* CaCo2SiSb (I4mm): DFT-r2SCAN volume 17 Å³ per atom
* Cs<sub>2</sub>MoOBr<sub>5</sub> (I4mm), under biaxial strain of +3% in the (001) plane, other dimensions fixed: PBEsol+SOC largest spin moment on one atom 0.808 μB, largest orbital moment on one atom, in size 0.022 μB
* Co in place of Ti at the interface of C49-TiSi2(010) on Si(001), 1.69×10¹⁴ per cm²: DFT-HSE06 (remark: another sort of site lies lower; the contact is strongly strained; a lone dopant may differ; an idealized interface; the same calculation in r2SCAN failed its lab check) segregation energy (from the interior of C49-TiSi2) -1.68 eV
* kurnakovite (MgB<sub>3</sub>O<sub>3</sub>(OH)<sub>5</sub>·5H<sub>2</sub>O): r2SCAN+rVV10 formation energy -1.6 eV per atom
* Sr7Ru4O19 (C2/m): DFT-r2SCAN elastic constant (C44) 49.5 GPa, elastic constant (C55) 65.5 GPa, elastic constant (C66) 36.3 GPa, elastic constant (C15) -2.2 GPa, elastic constant (C25) -5.6 GPa, elastic constant (C35) 4.2 GPa
* GaMoO<sub>3</sub> (P6<sub>3</sub>/mmc): r2SCAN+U magnetic moment 0.0 μB per atom
* CdZn<sub>2</sub>STe<sub>2</sub> (P3m1), V<sub>Cd</sub><sup>0</sup>, supercell size: 24 atoms, reference: pure elements: PET-OMat-S (machine-learned potential) formation energy 2.9 eV
* FeNb<sub>11</sub>O<sub>12</sub> (I4/mmm), double counting: fixed, bands: r2scan, kelvin: 600: r2SCAN+DMFT at 600 K with a fixed double counting, paramagnetic paramagnet's gap by DMFT 0.0 eV, paramagnet's largest lasting local moment along one axis by DMFT 1.97 μB, largest instantaneous local moment along one axis by DMFT 2.35 μB
* Pb2MoO5 (C2/m): DFT-r2SCAN formation energy -1.8 eV per atom; vs expt.: formation enthalpy -1274 kJ/mol (298.15 K, solution calorimetry)
* Cs3La3Te8U (R-3m): r2SCAN+rVV10 electrons per atom (filled shells, U 5f) 2.9, band centre from the valence band top (filled shells, U 5f) -0.57 eV, electrons per atom (filled shells, Te 5s) 1.7, band centre from the valence band top (filled shells, Te 5s) -10.12 eV, electrons per atom (filled shells, Te 5p) 4.7, band centre from the valence band top (filled shells, Te 5p) -1.63 eV
* Zr3Pt4Sb4 (I-42m): DFT-r2SCAN computed least direct gap with spin-orbit coupling 1.47 eV
* Ra<sub>2</sub>TiSi<sub>2</sub>O<sub>8</sub> (P4bm), temperature: 300: Boltzmann equation in the hybrid HSE06 mean lattice thermal conductivity at 300 K by the Boltzmann equation in HSE06 1.58 W/(m K), lattice thermal conductivity in its worst direction at 300 K by the Boltzmann equation in HSE06 0.99 W/(m K), ratio of the best direction's lattice thermal conductivity to the worst's at 300 K by the Boltzmann equation in HSE06 1.89, mean width of the phonons, as a share of their frequency, at 300 K by the Boltzmann equation in HSE06 3.62 %, share of the lattice thermal conductivity that is tunnelling between modes at 300 K by the Boltzmann equation in HSE06 31.64 %
* GaPuF<sub>6</sub> (R-3m): DFT-r2SCAN electron mass (in the ab plane) 7.6 m_e, electron mass (along c) 11 m_e
* PdGeO<sub>3</sub> (C2/m): ωB97X onset of strong absorption (10 per μm) 8.157 eV, reflectance at 589 nm 7.738 %, refractive index at 589 nm 1.771, extinction coefficient at 589 nm 0.000, refractive index at 193 nm 1.912, extinction coefficient at 193 nm 0.000
* Na<sub>2</sub>ScCrF<sub>8</sub> (Cmmm): r2SCAN+U distance to the next valence band of its spin 0.01 eV, distance to the valence top of the other spin 2.01 eV
* C20H14O2 (P-1), C vacancy, site 2i at 0.25 0.27 0.47: r2SCAN+rVV10 with HSE06 band edges zero phonon line (electron capture at charge +1) 3.32 eV, relaxation energy (electron capture at charge +1) 0.15 eV, mean phonon energy (electron capture at charge +1) 111 meV, lower bound on the Huang Rhys factor (electron capture at charge +1) 1.4, classical barrier to nonradiative capture (electron capture at charge +1) 16.68 eV, emission peak if radiative (electron capture at charge +1) 3.17 eV
* Mn<sub>2</sub>Co<sub>3</sub>Si<sub>8</sub> (P4/mmm), V<sub>Mn</sub><sup>0</sup>, Mn-rich: DFT-r2SCAN formation energy 0.2 eV
* Tl<sub>2</sub>ReI<sub>4</sub>Cl<sub>2</sub> (C2/m): r2SCAN+rVV10 hole density of states mass 2.3 m_e, effective density of valence states at 300 K 8.7e+19 per cm³, distance to the next valence band of its spin 0.07 eV
* GaMoF<sub>6</sub> (R-3): DFT-HSE06 electronic permittivity 2.37, refractive index 1.54, birefringence 0.016, reflectance below the gap 0.045, electronic polarisability 7.62 Å³ per formula unit
* CaCrPa<sub>2</sub>O<sub>8</sub> (Cmmm): DFT-r2SCAN volume 14 Å³ per atom
* Au<sub>5</sub>InGe (P4/mmm): DFT-r2SCAN unscreened plasma energy of free electrons 7.56 eV, least unscreened plasma energy over polarisations 6.82 eV, plasmonic quality −ε1/ε2 at 633 nm 1.0, sunlight absorbed by an opaque piece 25 %, daylight through a 10 nm film 27 %, width of hyperbolic range 0.00 eV
* 3C-GaP: a model fitted to full electron-phonon transport (PBEsol, on bands fitted to HSE06's) best power factor with electrons, as a mean over directions, by a model fitted to full matrix elements 45 μW/(cm K²)
* Sc<sub>5</sub>W<sub>2</sub>O<sub>12</sub>(11-2) slab (C2/m): DFT-r2SCAN adsorption energy of whole CH4 in r2SCAN -0.21 eV
* Ca<sub>4</sub>Fe (Pm-3m): HISS (remark: doubtful: the run may have ended in a false, metastable or unconverged electronic or spin state) lowest optical phonon at the zone centre (negative if imaginary) -27.76 cm⁻¹
* PrVO<sub>3</sub> (Pm-3m): DFT-PBEsol formation energy -3.0 eV per atom
* niobium gallium carbide (0001) on top of indium monoselenide (0001) [P-6m2]: r2SCAN+rVV10 (remark: this method failed a lab check: work of separation) work of separation 2.10 J/m²
* Ti<sub>4</sub>MnRu<sub>3</sub> (P4/mmm): DFT-r2SCAN (remark: the magnetic order is undecided) magnetic moment 0.1 μB per atom
* AgAlSiS<sub>4</sub> (I-4): DFT-r2SCAN energy above hull 7 meV/atom, cohesive energy 4.12 eV/atom, density 3.12 g/cm³
* Ba<sub>2</sub>InAlTe<sub>5</sub> (Cmc2<sub>1</sub>), temp. 300 K: r2SCAN+rVV10 frequency below which heat is carried in 100 nm grains (50%) 37 cm-1, frequency below which heat is carried in 100 nm grains (90%) 114 cm-1
* Rb<sub>2</sub>Te<sub>3</sub> (Pnma), O<sub>Te</sub>, growth environment most conducive to this defect, lattice site 4c (0.24, 0.25, 0.78): r2SCAN+rVV10 with HSE06 band edges (remark: further charges may be stable) formation energy with Fermi level in mid gap 1.23 eV
* La<sub>2</sub>Au<sub>3</sub>GaAl<sub>4</sub> (P-4m2), V<sub>La</sub><sup>0</sup>, 30-atom supercell: MS-PBEl density of states within about 0.4 eV of the Fermi level 0.455 states/eV per atom
* YPd<sub>4</sub>Si<sub>2</sub> (P4<sub>2</sub>/mnm): DFT-r2SCAN width of hyperbolic range 0.00 eV, mean interband ε2 from 800 to 2500 nm 41